{"formula": "ordered Hf0.25Ti0.75C", "sg": "P4/mmm", "xc": "PET-MAD-S 1.6 (machine-learned potential)", "C44 [GPa]": 160.7, "Poisson's ratio (Voigt–Reuss–Hill average)": 0.197, "polycrystalline longitudinal elastic wave velocity vl [km s⁻¹]": 8.074, "aggregate shear-wave velocity VS [km s⁻¹]": 4.962, "Debye temperature from elastic constants [K]": 736.4}
{"formula": "Cu3Sn intermetallic", "sg": "Pm-3m", "xc": "DFT-PBEsol", "C44 [GPa]": 54.50, "Poisson's ratio (Voigt–Reuss–Hill average)": 0.343, "polycrystalline longitudinal elastic wave velocity vl [km s⁻¹]": 4.540, "aggregate shear-wave velocity VS [km s⁻¹]": 2.220, "Debye temperature from elastic constants [K]": 309.1, "measured": "Cu3Sn (phase not stated): Poisson's ratio = 0.3 (296 K)"}
{"formula": "fcc Ca", "sg": "Fm-3m", "xc": "DFT-PBEsol", "C44 [GPa]": 13.70, "Poisson's ratio (Voigt–Reuss–Hill average)": 0.305, "polycrystalline longitudinal elastic wave velocity vl [km s⁻¹]": 4.186, "aggregate shear-wave velocity VS [km s⁻¹]": 2.217, "Debye temperature from elastic constants [K]": 214.7, "measured": "C44 = 16.3 GPa (inelastic neutron scattering), Poisson's ratio = 0.305 (fcc (A1), 348 K), longitudinal speed of sound = 4180 m/s (fcc (A1), 348 K), transverse speed of sound = 2.49 km/s, Debye temperature = 230 K (compiled low-temperature limit)"}
{"formula": "CsCl-type CsBr", "sg": "Pm-3m", "case": "pressurized to 8 GPa", "xc": "DFT-PBEsol", "C44 [GPa]": 34.79, "Poisson's ratio (Voigt–Reuss–Hill average)": 0.304, "polycrystalline longitudinal elastic wave velocity vl [km s⁻¹]": 3.743, "aggregate shear-wave velocity VS [km s⁻¹]": 1.986, "Debye temperature from elastic constants [K]": 213.6, "measured": "CsBr (CsCl structure, Pm-3m) at ambient pressure: Poisson's ratio = 0.266 (293 K, Hill average of single-crystal constants, ultrasonic pulse), longitudinal speed of sound = 2.464 km/s (polycrystal, derived from elastic constants and density, VRH average), Debye temperature = 123 K (298 K, from Debye-Waller factors, X-ray/neutron diffraction or Mossbauer); CsBr (CsCl type, Pm-3m) at ambient pressure: transverse speed of sound = 1.408 km/s (single crystal, 298 K, Hill average of single-crystal constants, ultrasonic pulse); CsBr (Pm-3m) at ambient pressure: C44 = 7.49 GPa"}
{"formula": "Al3NAs2", "sg": "I-4m2", "xc": "PET-OMAD-S (machine-learned potential)", "C44 [GPa]": 58.81, "Poisson's ratio (Voigt–Reuss–Hill average)": 0.283, "empirically estimated Vickers hardness [GPa]": 7.010, "polycrystalline longitudinal elastic wave velocity vl [km s⁻¹]": 6.337, "aggregate shear-wave velocity VS [km s⁻¹]": 3.487, "Debye temperature from elastic constants [K]": 443.6}
{"formula": "BaAgBi", "sg": "P63/mmc", "xc": "PET-OMAD-S (machine-learned potential)", "C44 [GPa]": 20.20, "Poisson's ratio (Voigt–Reuss–Hill average)": 0.239, "polycrystalline longitudinal elastic wave velocity vl [km s⁻¹]": 2.899, "aggregate shear-wave velocity VS [km s⁻¹]": 1.698, "Debye temperature from elastic constants [K]": 176.4, "measured": "Debye temperature = 173 K (single crystal, calorimetric, low-temperature Cp/T fit with T^3 and T^5 terms)"}
{"formula": "MgAg2In intermetallic", "sg": "Fm-3m", "xc": "DFT-PBEsol", "C44 [GPa]": 57.00, "Poisson's ratio (Voigt–Reuss–Hill average)": 0.364}
{"formula": "SnGeSSe", "sg": "R3m", "xc": "PET-OMat-S (machine-learned potential)", "C44 [GPa]": 27.47, "Poisson's ratio (Voigt–Reuss–Hill average)": 0.246, "polycrystalline longitudinal elastic wave velocity vl [km s⁻¹]": 3.494, "aggregate shear-wave velocity VS [km s⁻¹]": 2.027, "Debye temperature from elastic constants [K]": 229.9}